Calculated properties

Calculations on CsRbV2F8 in P4/nmm with DFT-r2SCAN yield a highest spin moment of any atom of 1.840 μB.
With r2SCAN shifted to the HSE06 gap + SOC, we obtain for CsK2At3 in P-3m1 a direct absorption edge (α = 1 μm⁻¹) of 3.14 eV, a calculated E_onset − E_g of 0.02 eV, a direct absorption edge (α = 10 μm⁻¹) of 4.40 eV, an optical absorption coefficient for vertical transitions at a wavelength of 589 nm of 0.00 per μm and a theoretical maximum power conversion efficiency of a 0.5 μm thick solar cell from direct absorption of 3.0 %.
Calculations on a S antisite on the In site (S_In) in In2Se2S in #12 (Wyckoff position 4i (0.12, 0, 0.44)) with r2SCAN+rVV10 with HSE06 band edges (remark: The perfect crystal gains by a distortion that a defect or a carrier set off in another calculation, so it is probably unstable at 0 K, and these numbers are for the undistorted form) yield a no-phonon line energy for hole trapping by the defect in charge state -1 of 1.03 eV, a Franck-Condon shift d_FC for capture of a hole by a center of charge -1 of 0.48 eV, an avg. phonon energy (h⁺ capture at q = -1) of 15 meV, a Huang–Rhys factor (lower bound) for hole capture in the -1 charge state of 32.7, a classical barrier for nonradiative hole capture in charge state -1 of 0.16 eV and a photoluminescence peak energy for radiative recombination of a valence-band hole with the defect in charge state -1 of 0.55 eV.
Calculations on the ZnSrOTe(11-20) surface in #186 (10.4 Å slab) with HISS yield a calculated lowest direct bandgap of 3.479 eV.
Calculations on the Mössbauer hyperfine parameters of 119Sn in Sn3La5O in #193 with DFT-r2SCAN yield a Sn isomer shift δ (vs. CaSnO3 or SnO2) of 1.92 mm/s, a Sn quadrupole splitting of -0.91 mm/s, a principal component of the electric field gradient at the tin site of 10.7 ×10²¹ V/m² and an EFG asymmetry (Sn) of 0.40.
Calculations on YLa2CaSb4 in #10 with r2SCAN+rVV10 yield an average Bader volume per Ca atom of 14.9 Å3, an average Bader volume per La atom of 24.2 Å3, an average Bader volume per Y atom of 17.5 Å3 and an average Bader volume per Sb atom of 45.4 Å3.
With DFT-r2SCAN, we obtain for Ca3Si8P14 in #14 a nearest-neighbour spacing d(P–P) of 2.19 Å, a shortest Si–P bond length of 2.22 Å and a shortest Ca–P bond length of 2.92 Å.
Calculations on Au4Ba2Ge5 in #69 with DFT-r2SCAN yield an E_form of -0.35 eV/atom.
With r2SCAN+rVV10, we obtain for WSn3O6 in #15 an energy above the convex hull of 35 meV per atom, a crystal binding energy relative to isolated atoms of 5.39 eV/atom, a volumetric mass density of 6.50 g/cm^3 and a ΔH_f (incl. SOC) of -1.783 eV/atom.
With WC, we obtain for AuCu4Zn4 in I4/mmm (remark: doubtful: it includes the strain energy of another functional's geometry) an E_form of -0.14 eV/atom.
With DFT-r2SCAN, we obtain for the (10-10) surface of Sc4SbS3 in P63/mmc (ending in Sc2SbS2 over Sc4S2) a mean in-plane tensile surface stress of 0.9 N/m.
Calculations on PdSe6Br2 in #2 with r2SCAN+rVV10 yield a mean atomic volume of 26.7 Å^3/atom.
Calculations on Nb2EuO6 in #62 with DFT-r2SCAN yield a largest sphere-integrated spin magnetisation of 6.53 μB and an E(best non-AM order) − E(best AM order) of -6.0 meV per magnetic atom.
With DFT-r2SCAN, we obtain for Al3CuPt in #11 a calculated band gap including spin-orbit coupling of 0.00 eV.
Calculations on InPd5Mg2Si2 in #127 with DFT-r2SCAN yield an ε_2^inter(3 eV) of 8.4 and an ε_2^inter(5 eV) of 5.8.
With r2SCAN with HSE06 band edges, we obtain for a native Hf interstitial (Hf_i) in SnHf3O8 in #3 (remark: further charges may be stable) a (4+/2+) CTL above the VBM of 2.99 eV and a (4+/2+) CTL below the CBM of 2.52 eV.
Calculations on Sn2CdCl6 in #12 with r2SCAN+rVV10 shifted to the HSE06 gap yield a long-wavelength index of refraction of 2.14, an ε_inf of 4.56, a refractive index n (λ = 589 nm) of 2.22, a static electronic birefringence of 0.076, a Δn(589 nm) of 0.084 and an Abbe value of 19.
With DFT-r2SCAN, we obtain for InNaS2 in #166 an energy above the convex hull of 0.0 meV per atom, a crystal binding energy relative to isolated atoms of 3.45 eV/atom and a volumetric mass density of 3.99 g/cm^3.
Experiment gives Co2K6O5 (P42/mnm) a volume of 19.91 Å³/atom (293 K, diffraction). Calculations on Co2K6O5 in #136 with r2SCAN+U yield a mean atomic volume of 19.6 Å^3/atom.
With r2SCAN+rVV10, we obtain for C12H16Te2 in #4 an average Bader charge of H of 0.02 e and an average Bader charge of Te of 0.68 e.
Calculations on Be2SSe in #122 (ε_biax = -3% in the (100) plane) with GLLB-SC (remark: doubtful) yield an electron effective mass of 0.36 m_0.
Calculations on Bi2WO10Te2 in #15 (300 K) with r2SCAN+rVV10 yield a lattice thermal conductivity (k_L) of 2.0 W/mK, a κ_lat without phonon-isotope scattering of 2.0 W/mK, a lattice thermal conductivity including grain-boundary scattering (100 nm grains) of 1.6 W/mK, a lattice thermal diffusivity (D_lat) of 0.87 mm²/s, an isochoric heat capacity per unit volume of 2.30 MJ/(m³ K) and a heat-capacity-weighted anharmonic linewidth (% of frequency) of 2.5.
Calculations on V2CuO6 in #2 with Boltzmann equation in the hybrid HSE06 yield a ratio of coherences' conductivity κ_C to total lattice thermal conductivity at room temperature (Boltzmann equation, HSE06) of 10.00 % and a mean relative phonon linewidth at room temperature (BTE, HSE06) of 3.10 %.
Calculations on GaPtRh2 in #123 with DFT-r2SCAN yield a mean atomic volume of 14.2 Å^3/atom.
Calculations on Zn6Au4La in #187 with DFT-r2SCAN yield a bare Drude plasma energy of 5.31 eV, an unscreened plasma energy (minimum over polarisation directions) of 4.43 eV, a lowest plasmon excitation energy of 11.53 eV, a plasmonic FOM (−Re ε/Im ε) at 633 nm of 1.2, a total solar absorptance of an opaque surface of 27 % and a visible light transmittance of a 10 nm film of 29 %.
With vdW-DF2, we obtain for Nb2CS2 in #166 (under uniaxial strain of +1.6% in the [11-20] direction) a density of states within about 0.2 eV of the Fermi energy of 0.344 states/eV per atom.
With r2SCAN+rVV10, we obtain for LiPb (11-20) deposited on BaMg2As2 (0001) a minimum atom–atom distance between film and substrate of 2.67 Å and a dipole-induced potential shift at the interface of 0.30 eV.
Calculations on K2GeBr6 in #87 (lattice fixed to that of K2GeCl6) with SevenNet-l3i5 (machine-learned potential) yield a Voigt–Reuss–Hill shear modulus of 6.13 GPa, an aggregate Young's modulus Y (VRH) of 17.24 GPa, a C11 of 43.39 GPa, a C12 of 17.06 GPa, a C13 of 29.37 GPa and a C33 of 36.73 GPa.
Calculations on RhHf6As2 in #189 with DFT-r2SCAN yield a number of 5d electrons per hafnium atom in filled states of 3.1, an occupied Hf 5d band centre relative to E_F of -2.15 eV, a number of 4d electrons per rhodium atom in filled states of 8.2, an occupied Rh 4d band centre relative to E_F of -3.61 eV, a number of 4s electrons per arsenic atom in filled states of 1.5 and an occupied As 4s band centre relative to E_F of -12.01 eV.
Calculations on Hf15In4Al in P4/mmm with DFT-r2SCAN yield a number of 5d electrons per hafnium atom in filled states of 3.1, an occupied Hf 5d band centre relative to E_F of -1.64 eV, a number of 5s electrons per indium atom in filled states of 1.0, an occupied In 5s band centre relative to E_F of -6.60 eV, a number of 5p electrons per indium atom in filled states of 2.5 and an occupied In 5p band centre relative to E_F of -2.78 eV.
With PET-OMat-S (machine-learned potential), we obtain for Ni2PdFeMn2 in #156 a bulk modulus B of 125 GPa.
Calculations on the Ta2ZrC2(01-15) surface in #166 with DFT-r2SCAN yield a surface energy σ of 2.23 J m⁻².